Simulation summary

| crystal | space group | system | experiment | method | remark | result |
|---|---|---|---|---|---|---|
| Cu₂BeGeTe₄ | I4̄2m | fixed BeCu₂SiTe₄ cell | - | r2SCAN | - | mean density of states in a window of roughly ±0.2 eV centred on EF 0.099 states/eV per atom |
| ordered CaSe₀.₂₅S₀.₇₅ | P4/mmm | - | - | HSE06 | - | calculated Eg^dir 3.24 eV; calculated Eg^SOC 3.16 eV |
| Ag2ClI | P3m1 | +1.5% uniaxial strain along [11-20] | - | PBEsol | - | average lateral strain -0.657 % |
| NbYO₄ | P2/c | at p = 5 GPa | NbYO4 (monoclinic fergusonite, C2/c) at ambient pressure: band gap 4.55 eV (powder, UV-vis diffuse reflectance) | HSE06 | - | calculated E_gap 5.0 eV |
| ZnHgCdTe₃ | Imm2 | - | - | PBEsol | without LO-TO splitting | top zone-centre optical mode 173 cm-1 |
| Ag2InSbSe4 | Aem2 | - | - | PBEsol | - | E_f -0.2 eV per atom |
| Sr2PtAgN | P4/mmm | - | - | r2SCAN | - | calculated E_gap 0.0 eV |
| C₂₀H₁₄O₂ | P1̄ | missing C atom (V_C), 2i site at (0.25, 0.27, 0.47), in equilibrium with the host's decomposition products | - | r²SCAN+rVV10 with HSE06 band edges | - | defect formation energy at the valence band maximum (q = +1) -0.22 eV; defect formation energy at the valence band maximum (q = 0) 0.04 eV |
| ZnY₆Te₃S₂ | C2/m | - | - | r²SCAN+rVV10 | - | density of states at the Fermi level with spin-orbit coupling 0.36 per eV per atom |
| Ge₄Se₉ | Pca2₁ | - | - | r²SCAN+rVV10 | - | average Bader volume per Ge atom 15.2 Å^3; average Bader volume per Se atom 35.1 Å^3 |
| Sc3Si5 | Fdd2 | no spin | - | r2SCAN | - | V/N 17 A^3/atom |
| BaMo₂O₁₂P₂ | P2₁/c | - | - | r2SCAN | - | ωLO,max 1137 cm-1 |
| CdI2-type MgI2 | P-3m1 | electrons | - | r²SCAN with spin–orbit coupling | - | S (600 K, doping 1e+18 cm⁻³) -668 μV K⁻¹; S (600 K, doping 1e+19 cm⁻³) -470 μV K⁻¹; S (600 K, doping 1e+20 cm⁻³) -274 μV K⁻¹; S (600 K, doping 1e+21 cm⁻³) -97 μV K⁻¹ |
| Sn₂Li₄Si₃O₁₂ | R3̄c | - | - | evGW0 from r²SCAN | - | evGW0 direct band gap 7.06 eV |
| Ba(AsF6)F | P-1 | - | - | r2SCAN | - | elastic constant C24 -5.7 GPa; elastic constant C25 -0.8 GPa; elastic constant C26 2.4 GPa; elastic constant C34 -2.3 GPa; elastic constant C35 -5.0 GPa; elastic constant C36 1.4 GPa |
| AlAu | P2₁/m | at T = 300 K | - | r2SCAN | - | 100 × F_cubic/F_harmonic at classical thermal displacements 23; Γ_4ph as a percentage of Γ_total for heat-carrying phonons 16; wave-like tunneling share of κL in percent 5 |
| K2ZnGeBr6 | R3 | - | - | r²SCAN+rVV10 shifted to the HSE06 gap | - | threshold energy for direct absorption of 1 per micrometer 3.61 eV; calculated onset–gap separation (E_onset − E_gap) 0.07 eV; threshold energy for direct absorption of 10 per micrometer 3.88 eV; optical absorption coefficient for vertical transitions at a wavelength of 589 nm 0.00 per μm; ideal solar cell efficiency for a 0.5 μm thick absorber with direct absorption only 0.8 % |
| corundum (Al₂O₃) | - | Rh atom occupying an Al lattice site (Rh_Al) | - | DD-RSH-CAM | further charges may be stable | (4−/2−) thermodynamic transition level above the valence band edge 9.43 eV; (4−/2−) thermodynamic transition level below the conduction band edge 0.62 eV |
| Ag₂PO₄ | Fddd | (001)-oriented surface, 8.9 Å thick | - | PBEsol | - | mean nearest-neighbour distance 1.707 Å; geometric slab thickness excluding atomic radii 7.969 Å; shortest interatomic distance 1.538 Å |
| Ba2MnTe3 | Pnma | - | - | r²SCAN+rVV10 | - | mean coefficient of linear thermal expansion at 100 K 12.8 ppm/°C; mean coefficient of linear thermal expansion at 200 K 14.6 ppm/°C; mean coefficient of linear thermal expansion at 300 K 15.0 ppm/°C; mean coefficient of linear thermal expansion at 400 K 15.1 ppm/°C; mean coefficient of linear thermal expansion at 500 K 15.2 ppm/°C; mean coefficient of linear thermal expansion at 700 K 15.3 ppm/°C |
| PbSr₂I₆ | C2/m | - | - | r²SCAN+rVV10 | - | formation energy relative to the convex hull 10 meV per atom; cohesion energy 3.28 eV per atom; calculated density 4.74 g/cm3; E_form (SOC) -1.488 eV per atom |
| Ag₅PtSc₆ | Immm | - | - | r2SCAN | - | intensity reflection coefficient at 450 nm 34 %; intensity reflection coefficient at 550 nm 34 %; intensity reflection coefficient at 633 nm 50 %; intensity reflection coefficient at 650 nm 52 % |
| glassy HfO (atomic ratio Hf:O = 33.3:66.7) | - | B atom occupying a Hf site (B_Hf), mean of the individual site values | - | HSE06 | this method failed its lab check; a learned potential made the glass; the carrier often lies away from the defect | (1−/0) thermodynamic transition level above the valence band edge 1.12 eV; (1−/0) thermodynamic transition level below the conduction band edge 4.50 eV |
| MgTi3N4 | R-3m | - | - | r²SCAN, for the best-conducting or the mean polarisation | - | lowest plasmon energy (best-conducting or mean polarization) 1.93 eV |
| TiMg₃O₅ | Cmme | - | - | r2SCAN | - | magnetic moment 0.0 μ_B/atom |
| LuSF | R3̄m | at T = 300 K | - | r2SCAN | - | lattice thermal conductivity (kL) 5.7 W/m-K; lattice contribution to thermal conductivity in the isotopically pure limit 5.7 W/m-K; phonon thermal conductivity for a grain size of 100 nm 3.8 W/m-K; lattice heat diffusivity 2.8 mm²/s; constant-volume heat capacity 2.03 MJ/(m³ K); mode-heat-capacity-weighted average anharmonic linewidth as a percentage of frequency 3.3 |
| AlNaO₂ | Pna2₁ | - | - | r2SCAN | - | rms displacement u_rms of Na along [100] at T = 298 K 0.112 Å; rms vibrational amplitude of Na in the b direction at 298 K 0.098 Å; u_rms of Na along c at 298 K 0.116 Å; rms displacement u_rms of Al along [100] at T = 298 K 0.072 Å; rms vibrational amplitude of Al in the b direction at 298 K 0.069 Å; u_rms of Al along c at 298 K 0.072 Å |
| Zn₃Cd₄S₅Te₂ | R3m | -0.5% (0001) biaxial strain | - | PET-OMat-S+D3(BJ) (machine-learned potential) | without LO-TO splitting | top zone-centre optical mode 321 cm-1 |
| Ca5AgO6 | C2/m | - | - | r2SCAN | - | effective mass of holes in the [101̄] direction 0.84 m_e; effective mass of holes in the [101] direction 19 m_e; hole mass along the b-axis 28 m_e |
| monoclinic GeO2 | P21/c | (001) surface, 4.4 Å film | - | HISS | - | surface electron affinity χ 4.5 eV |
| Ni3Pd2 | R-3m | (0001) surface, ending in Pd over Ni | - | r2SCAN | - | m_loc of the uppermost Ni sites 1.03 μB |
| GaInZnS₄ | I4̄ | at T = 300 K | - | r2SCAN | - | 100 × F_cubic/F_harmonic at classical thermal displacements 19; Γ_4ph as a percentage of Γ_total for heat-carrying phonons 10; wave-like tunneling share of κL in percent 1 |